DFT results

At the DFT (r2SCAN) level, AgKC<sub>2</sub> (P4<sub>2</sub>/mmc) (remark: doubtful: two programs disagree under PBEsol) shows a volume of 24.7 Å³/atom.

At the DFT (r2SCAN) level, Ir<sub>12</sub>Hf<sub>3</sub>Sc (P4/mmm) shows a volume of 15.2 Å³/atom.

According to DFT (r2SCAN), Bi<sub>3</sub>Sr<sub>8</sub>SbO<sub>18</sub> (P-1) has a volume of 15.2 Å³/atom.

According to DFT (r2SCAN), ZrSiO4 (I41/amd) has a volume of 10.9 Å³/atom. Measurements on it find a volume of 10.88 Å³/atom (diffraction).